Calculated properties

sodium aluminum tetrafluoride (space group Cmcm, orthorhombic)
functional: DFT-r2SCAN
high-frequency dielectric constant ε∞ (r2SCAN): 1.83

Ti2RhB2 (space group Cmmm)
functional: DFT-r2SCAN
ΔHf: -1.0 eV per atom

Ag₂CdO₄ (space group P2/c, monoclinic)
functional: DFT-r2SCAN
net magnetic moment μ: 0.0 Bohr magnetons per atom

CsTaS3 (space group P63/mmc)
functional: DFT-r2SCAN
computed bandgap: 0.0 eV

Li₂CoGe (space group F4̄3m, cubic)
functional: DFT-r2SCAN
ΔHf: -0.2 eV per atom

TaTiC (space group R3m, rhombohedral)
functional: DFT-PBEsol
electronic DOS in a window of about ±0.2 eV centered on the Fermi energy: 0.669 states/eV per atom
mean Fermi velocity ⟨vF⟩: 3.630 10⁵ m/s

NaLiZnSe₂ (space group P3m1, trigonal)
functional: a calculation of effective masses (r2SCAN on HSE06's structure, without spin-orbit coupling)
smallest principal effective mass of holes: 1.09 m_0
hole effective mass in the heaviest direction: 5.22 m_0
energy separation between the highest and second-highest valence bands at the VBM k-point: 0.00 eV
minimum energy separation to the next conduction band for states near the CBM: 2.99 eV
minimum VB1–VB2 splitting over states near the VBM: 0.00 eV
average effective mass of the heavier carrier (r2SCAN): 1.48 m_0

tetragonal scheelite bismuth vanadium tetraoxide (space group I4₁/a, tetragonal), element: O, temperature: 1200, vacancies: 2
functional: PET-MAD corrected by r2SCAN, by classical dynamics
remark: the mean slope of a curved Arrhenius plot
Ea for O diffusion (2% O-site vacancies, DFT-corrected MLIP-MD): 1.27 eV

zincblende indium monoarsenide (space group F4̄3m, cubic), P = 3 GPa
functional: GFN1-xTB (tight binding)
average volume per atom: 27 Å³ per atom
experiment: InAs (F-43m) at ambient pressure: volume 27.79 Å³/atom (diffraction)

Mn2TaMoO6 (space group R3)
functional: DFT-HSE06
largest atomic magnetic moment: 4.18 μB
saturation magnetic polarisation Js: 0.71 T
lowest energy among non-FM spin configurations, referenced to FM: -101 meV per magnetic atom

rutile SnO2 (space group P42/mnm), +1.5% biaxial strain in the (001) plane
functional: PET-MAD-S 1.6 (machine-learned potential)
ΔE vs. the undeformed cell: 5.192 meV atom⁻¹
⟨σ∥⟩ (tension positive): 4.464 GPa

KOsO4 (space group I41/a)
functional: DFT-r2SCAN
largest atomic magnetic moment: 0.30 μB
saturation magnetic polarisation Js: 0.00 T
lowest energy among non-FM spin configurations, referenced to FM: -14 meV per magnetic atom

SnMoO₄ (space group I4₁/a, tetragonal)
functional: DFT-HSE06
computed lowest direct bandgap: 2.65 eV

cubic rhenium(VI) oxide, -2.25% uniaxial deformation along [110]
functional: DFT-PBE
mean Fermi velocity ⟨vF⟩: 8.735 10⁵ m/s

anti-NiAs-type MoH
functional: PBEsol with the coupling to phonons
electronic specific heat coefficient γ: 2.76 mJ/(mol K²)

Ru₂GeHf (space group P4/mmm, tetragonal)
functional: MACE-MPA-0 (machine-learned potential)
lowest zone-center optical phonon frequency (negative if imaginary): 126.8 1/cm

K2CdSiTe4 (space group I-42m)
functional: r2SCAN+rVV10
net magnetic moment μ: 0.0 Bohr magnetons per atom

AsPS3 (space group R3m)
functional: r2SCAN+rVV10
computed bandgap: 0.8 eV

Ca₃Si₈P₈Cl₆ (space group C2, monoclinic)
functional: r2SCAN+rVV10
computed lowest direct bandgap: 1.59 eV

TiBe₂Si₂ (space group P3̄m1, trigonal)
functional: DFT-r2SCAN
crystal density: 3.03 g/cm³
cohesive energy: 4.45 eV per atom
DOS at the Fermi level: 0.238 per eV per atom

CsSnP (space group P4/nmm, tetragonal)
functional: DFT-PBEsol
computed bandgap: 0.5 eV

NaAlS2 (space group R-3m)
functional: r2SCAN+rVV10
average volume per atom: 18 Å³ per atom

HfS2 (space group P63/mmc)
functional: DFT (LDA)
computed bandgap: 0.0 eV
experiment: HfS2 (phase not stated): band gap 2.0 eV (bulk)

Cd2Zn2S3Te (space group P3m1)
functional: MACE-MPA-0 (machine-learned potential)
lowest zone-center optical phonon frequency (negative if imaginary): 26.35 1/cm